First-principles data

Measurements on MnSO4 (Cmcm) find a volume of 12.09 Å³/atom (diffraction).
Task: estimate the r2SCAN result for MnSO4 in Cmcm.
Answer: volume 12.0 Å^3/atom

Task: estimate the r2SCAN result for TaNi<sub>12</sub>Sn<sub>3</sub> in P4/mmm.
Answer: Ta-site V<sub>zz</sub> 5.30 ×10²¹ V/m², tantalum electric field gradient (EFG) asymmetry parameter 0.00, magnitude of C<sub>Q</sub>(Ta) 406 MHz and max. NQR freq. (Ta) 87.0 MHz